orthorhombic TaPdSi [Pnma]; r2SCAN, from the Fermi surface; ⟨ω_p⟩ 2.82 eV
rutile MgF2; r2SCAN+rVV10 (remark: without LO-TO splitting); highest phonon wavenumber at q = 0 (without LO–TO splitting) 524 cm^-1 [measured: highest zone-centre phonon = 511.2 cm⁻¹ (rutile, single crystal, 300 K, Raman spectroscopy)]
cubic Er3Tl [Pm-3m]; DFT-PBEsol; PBEsol orientation-averaged coefficient of linear thermal expansion α at 300 K in the full quasiharmonic approximation 15.9 ppm/°C; proportion of the expansion from γ > 0 modes offset by γ < 0 modes at 300 K in PBEsol 0.0 %
cubic La3GaBr3 [Pm-3m]; r2SCAN+rVV10; calculated density 5.29 g/cm^3; energy above the convex hull of competing phases -36 meV atom⁻¹; E_coh 4.49 eV per atom; electronic density of states at the Fermi level N(E_F) 0.23 per eV per atom
orthorhombic Li12Cu5Al3 [Pmm2], NSP calculation; DFT-PBE; heat of formation -0.09 eV per atom
tetragonal GeO2 [I4_1/amd]; DFT-r2SCAN; V/N 10.4 A^3/atom [measured: GeO2 (P42/mnm): volume = 9.26 Å³/atom (diffraction)]
α-AlPO4, +1.2% shear deformation between [1-100] and [11-20]; DFT-PBE; strain energy per atom 0.192 meV atom⁻¹; tangential stress 0.369 GPa
tetragonal MgZnO2 [P4/mmm], (001) biaxial strain, ε = -1.2%; PET-OMat-S (machine-learned potential); V/N 9.8 A^3/atom
rhombohedral RuAl6 [R-3]; DFT-PBEsol (remark: without LO-TO splitting); highest phonon wavenumber at q = 0 (without LO–TO splitting) 393 cm^-1
B1 KBr; DFT-PBEsol; V/N 34.8 A^3/atom [measured: volume = 35.69 Å³/atom (diffraction)]
tetragonal GaCu2 [I4/mmm]; DFT-PBEsol; V/N 12.4 A^3/atom
orthorhombic RbCu2Br3 [Cmcm]; r2SCAN, of the electrons alone; optical birefringence 0.065; refraction index 1.894
Ag2MgTe2 [P-3m1]; DFT-r2SCAN; heat of formation -0.44 eV per atom
rhombohedral In4GaAs5(11-20) slab [R3m], t_film = 8.5 Å; MACE-MPA-0+D3(BJ) (machine-learned potential); specific surface energy 0.64 J/m²
tetragonal Li2HgSnSe4 [I-4]; DFT-HSE06; V/N 26.5 A^3/atom
tetragonal Nb2Hf2C3 [I4/mmm]; DFT-PBEsol; bulk elastic modulus 238 GPa
monoclinic KTlS [P2_1/m]; r2SCAN+rVV10; V/N 30.7 A^3/atom
GaBP2 [P3m1], +3.6% biaxial strain in the (0001) plane; DFT-PBEsol; ε_⊥ (normal to the (0001) plane) -0.875 %
Cs2P3 [Fmmm]; HSEsol; V/N 34.8 A^3/atom [measured: volume = 35.29 Å³/atom (diffraction)]
tetragonal HfMoTi2N4 [I-4m2]; PET-MAD-S 1.6 (machine-learned potential); heat of formation -1.53 eV per atom
trigonal HfNb2CN2(10-10) slab [P-3m1], t_film = 5.5 Å; DFT-PBEsol; WF 4.22 eV
CsAgCl4 [C2/c]; DFT-PBE; net spin moment 0.00 μB per atom
monoclinic Li3Ti2V2O8 [C2/m]; DFT-r2SCAN; calculated density 4.00 g/cm^3; energy above the convex hull of competing phases 46 meV atom⁻¹; E_coh 5.86 eV per atom
LuPaPt4 [I4mm]; DFT-r2SCAN; electrical resistivity at 300 K 12.0 μΩ-cm